r2SCAN+rVV10 with HSE06 band edges predicts that the Cl vacancy in rhombohedral NbLiCl6 (R-3) (remark: further charges may be stable; The perfect crystal gains by a distortion that a defect or a carrier set off in another calculation, so it is probably unstable at 0 K, and these numbers are for the undistorted form) has a trap level Et − Ev (+1/0) of 2.31 eV and a trap depth Ec − Et (+1/0) of 0.82 eV.

r2SCAN+rVV10 gives (SF6)(F2) (R-3) a self-trapped hole (STH) binding energy of 0.64 eV, a position of the hole polaron level relative to the valence band edge of 1.27 eV and a hole polaron migration barrier of 0.21 eV.

HSE06, as a correction to r2SCAN+rVV10 predicts that a (0001) slab of trigonal Cr2Li2O7 (P-3) has a surface IP (HSE06) of 10.54 eV and an EA (HSE06, most stable surface) of 7.22 eV.

r2SCAN with HSE06 band edges gives a substitutional N impurity at the O site in rhombohedral Sr6CaHfB6O18 (R-3) (Wyckoff position 18f (0.04, 0.16, 0.38), at the chemical potential limit most favorable to the defect) a defect formation energy at mid-gap of 1.62 eV.

r2SCAN meta-GGA gives Ag3(NO3)2(SCN) (P-1) a B/G of 4.62, a longitudinal sound velocity vL of 3.12 km/s, a shear wave velocity of 1.28 km/s, a Debye velocity of 1.45 km/s, a Debye temperature θD of 179 K and an amorphous limit of the lattice thermal conductivity of 0.55 W/(m K).

r2SCAN+rVV10 predicts that Na2Cu(C5O5)2·6H2O (P-1) has a magnetization of 0.029 T.

MACE-MPA-0 (machine-learned potential) predicts that cubic Cr2Ti (Fd-3m) (+3% (001) biaxial strain, out-of-plane dimension fixed) (remark: without LO-TO splitting) has a highest Γ-point phonon frequency of 329 cm^-1.

HSE06 hybrid DFT gives a substitutional Zr impurity at the La site in tetragonal NbLaO4 (I41/a) (remark: further charges may be stable) a trap level Et − Ev (+1/0) of 4.73 eV and a trap depth Ec − Et (+1/0) of 1.05 eV.

r2SCAN meta-GGA gives orthorhombic CuNa5F8 (Cmmm) a ΔE to next VB (same spin) of 0.20 eV and a magnitude of the VBM offset between spin channels of 0.25 eV.

r2SCAN meta-GGA predicts that cubic Mg6Sr4F19 (I23) has a V/N of 13.2 Å^3/atom.

MS-PBEl predicts that WNi2 (I4/mmm) has a calculated E_gap of 0.00 eV.

r2SCAN meta-GGA predicts that monoclinic AgIrBa5 (C2/c) has a partial DOS of Ba 5d states at EF per eV and Ba atom of 0.60, a partial DOS of Ir 5d states at EF per eV and Ir atom of 0.077 and a partial DOS of Ag 4d states at EF per eV and Ag atom of 0.012.

SevenNet-l3i5 (machine-learned potential) predicts that cubic RhCoRu6 (Pm-3) (remark: without LO-TO splitting) has a highest Γ-point phonon frequency of 223 cm^-1.

r2SCAN meta-GGA gives rhombohedral Pd3Ni3S8 (R-3m) a single-crystal elastic constant C11 of 155 GPa, a single-crystal elastic constant C12 of 92.0 GPa, a single-crystal elastic constant C13 of 93.8 GPa, a single-crystal elastic constant C33 of 168 GPa, a single-crystal elastic constant C44 of 28.6 GPa and a single-crystal elastic constant C14 of 2.3 GPa.

PBE+D3 predicts that Ba2TiGe2O8 (Cmm2) has a V/N of 16.0 Å^3/atom. Experimentally, it has a volume of 15.61 Å³/atom (diffraction).

r2SCAN meta-GGA predicts that monoclinic TiZrCa2As4 (P2/m) has an abs. cross section per particle volume (small sphere in water, 400–700 nm) of 14 μm²/μm³ and an abs. cross section per particle volume (small sphere in water, 700–1350 nm) of 5.6 μm²/μm³.

r2SCAN+rVV10 predicts that triclinic C13H15Fe2O6PS2 (P-1) has a magnetic moment of 0.00 μ_B/atom.

MACE-MPA-0 (machine-learned potential) predicts that tetragonal Al4NSb3 (I-42m) (+3% axial strain in the [110] direction) (remark: without LO-TO splitting) has a highest Γ-point phonon frequency of 491 cm^-1.

HSE06 with spin–orbit coupling gives electrons as charge carriers in triclinic BaSi7P10 (P1) a peak relaxation-time-normalized power factor at 300 K of 8.7 ×10¹⁰ W/(m K² s), a peak relaxation-time-normalized power factor at 600 K of 27 ×10¹⁰ W/(m K² s) and a peak relaxation-time-normalized power factor at 900 K of 46 ×10¹⁰ W/(m K² s).

r2SCAN meta-GGA predicts that Hf2TaRu5B2 (P4/mbm) has a spectral reflectance R(λ) at 450 nm of 56 %, a spectral reflectance R(λ) at 550 nm of 54 %, a spectral reflectance R(λ) at 633 nm of 54 % and a spectral reflectance R(λ) at 650 nm of 54 %.

r2SCAN meta-GGA gives trigonal PdZn2F6 (P-31m) (calculated at 300 K) a percentage ratio of third-order to harmonic forces under classical thermal sampling of 21, a 100 × τ_4ph⁻¹/τ_total⁻¹ for heat-carrying modes of 8 and a percentage of lattice thermal conductivity from wave-like tunnelling of 5.

r2SCAN+rVV10 predicts that a (110) slab of monoclinic AlCl3 (C2/m) (top layer Cl, then Cl and Al) has an outward relaxation of surface Cl atoms relative to the slab center of 0.53 Å.

r2SCAN meta-GGA predicts that Zr2TiNi4As4 (Pm) has a formation energy from the elements of -0.80 eV/atom.

r2SCAN meta-GGA predicts that orthorhombic RuLa (Pnma) has a spectral reflectance R(λ) at 450 nm of 54 %, a spectral reflectance R(λ) at 550 nm of 54 %, a spectral reflectance R(λ) at 633 nm of 56 % and a spectral reflectance R(λ) at 650 nm of 56 %.